Calculated properties

At the r²SCAN level, monoclinic ZrNbPt4 (#12) shows a cell volume per atom of 16.9 Å3/atom.
According to r²SCAN, rhombohedral TiMoC2 (#166) has a cell volume per atom of 10.2 Å3/atom.
According to optB86b-vdW, Ba4H4At3Cl (I4mm) has a cell volume per atom of 28.6 Å3/atom.
According to HSE, rhombohedral In2BiTe (#166) has a cell volume per atom of 29.9 Å3/atom.
According to r2SCAN+rVV10, trigonal Ti2TaV3C4 (#164) (P = 4 GPa) has a cell volume per atom of 11.3 Å3/atom.
At the r²SCAN level, orthorhombic Pd3Au4Bi (#71) shows a cell volume per atom of 17.7 Å3/atom.
At the r2SCAN+rVV10 level, rhombohedral GeAs2Te4 (#166) shows a cell volume per atom of 27.5 Å3/atom.
According to r²SCAN, tetragonal PbSn4SeTe4 (#139) has a cell volume per atom of 31.8 Å3/atom.
According to r²SCAN, orthorhombic PrFeOS2 (#57) has a cell volume per atom of 18.1 Å3/atom.
At the r²SCAN level, orthorhombic Au3Bi (#59) shows a cell volume per atom of 21.0 Å3/atom.
At the LDA level, monoclinic Sb4Se4TeS (#12) shows a cell volume per atom of 26.1 Å3/atom.
At the r2SCAN+D4 level, cubic Cs2LiTlCl6 (#225) shows a cell volume per atom of 28.0 Å3/atom.
At the r²SCAN level, tetragonal HfIrPtZn (#119) shows a cell volume per atom of 15.7 Å3/atom.
According to GGA-PBEsol, trigonal MnFeW2P4 (#164) (m/n superlattice, m = 1, n = 1) has a cell volume per atom of 13.0 Å3/atom.
According to r2SCAN+D3(BJ)-ATM+SOC, Cs3Ag3P2 (R-3m) has a cell volume per atom of 31.1 Å3/atom.
At the HSE level, orthorhombic GaInPAs (#46) shows a cell volume per atom of 24.3 Å3/atom.
According to r²SCAN, tetragonal SrRh2Sb2 (#139) has a cell volume per atom of 22.9 Å3/atom.
At the PET-OMAD-S+D3(BJ) (machine-learned potential) level, rhombohedral Cs2RbMg3H9 (#166) shows a cell volume per atom of 14.7 Å3/atom.
According to r2SCAN+D4, rhombohedral Pt13Te15 (#160) has a cell volume per atom of 23.2 Å3/atom.
At the LDA level, cubic LiTiRuBi (#216) shows a cell volume per atom of 15.4 Å3/atom.
According to LDA, tetragonal Mo2Rh (#139) has a cell volume per atom of 14.5 Å3/atom.
At the r2SCAN+U level, monoclinic MgNiO(BO3) (#14) shows a cell volume per atom of 9.2 Å3/atom.
As measured, MgSiO3 (R-3) has a volume of 8.75 Å³/atom (diffraction). At the r2SCAN+D3 level, akimotoite (MgSiO3) shows a cell volume per atom of 8.7 Å3/atom.
At the r²SCAN level, trigonal BiPdSe (#156) shows a cell volume per atom of 23.1 Å3/atom.